[r2SCAN+rVV10] C17H16HgO2S2 (space group P21): hole mass (along b) = 8.3 m_e, hole mass (along a) = 24 m_e
[r²SCAN] Ti3Pt (space group Pm-3n): theoretical band gap = 0.00 eV; vs expt.: band gap 0 eV (a metal, no gap)
[rev-vdW-DF2] Nd2CF2 (space group P-3m1) (remark: 4f moments left out): net moment = 0.00 μB/atom
[r²SCAN] Sc2Rh3Ir3 (space group Pmmm): elastic constant (C11) = 322 GPa, elastic constant (C12) = 197 GPa, elastic constant (C13) = 184 GPa, elastic constant (C22) = 313 GPa, elastic constant (C23) = 190 GPa, elastic constant (C33) = 327 GPa
[HSE06+D3] C2H6Zn (space group P21/c), 2 GPa: volume = 8.5 Å³/atom
[HSE06 + spin-orbit coupling] In0.3125Al0.4375Ga0.25N/In0.3125Al0.6875N on Mg0.25Zn0.75O(10−10): theoretical first layer's gap = 2.857 eV, theoretical second layer's gap = 2.994 eV
[r2SCAN with HSE06 band edges] BaTeO3 (space group P21/m), interstitial H, in the growth that favours it most: formation energy with Fermi level in mid gap = 0.46 eV
[r2SCAN+rVV10] TlBi (space group P3m1): theoretical band gap = 0.00 eV
[HSE06+D3] 3R-WS2 (space group R3m), +1.2% shear strain between [11-20] and [1-100]: lowest optical phonon at the zone centre (negative if imaginary) = 308.7 cm⁻¹
[r2SCAN+rVV10] Na2O2·8H2O (space group C2/c): elastic constant (C46) = 3.0 GPa
[r²SCAN] BaLa2FeN4 (space group Cmcm): states at the Fermi level per eV per atom of its element (Ba 5d) = 0.035, states at the Fermi level per eV per atom of its element (La 5d) = 0.023, states at the Fermi level per eV per atom of its element (La 4f) = 0.014, states at the Fermi level per eV per atom of its element (Fe 3d) = 0.22, states at the Fermi level per eV per atom of its element (N 2p) = 0.071
[GGA-PBEsol] SmCoGe (space group Pnma): volume = 17.1 Å³/atom
[r²SCAN] ZrTi3Sb2P2 (space group P3m1): resistivity at 300 K (a) = 36 μΩ cm, resistivity at 300 K (c) = 40 μΩ cm
[r2SCAN+rVV10] C6H7BrN2O2 (space group Fdd2): electrons per atom (filled shells, N 2p) = 2.8, band centre from the valence band top (filled shells, N 2p) = -7.97 eV, electrons per atom (filled shells, Br 4p) = 5.7, band centre from the valence band top (filled shells, Br 4p) = -0.36 eV
[r2SCAN+U] KCaUBr6 (space group P-31c): band centre from the valence band top (filled shells, Br 4p) = -3.31 eV
[r²SCAN] Ti6In2O(100) surface (space group C2/m), TiIn termination above 2 Ti: outer atoms move out from slab middle (Ti) = -0.09 Å, outer atoms move out from slab middle (In) = 0.02 Å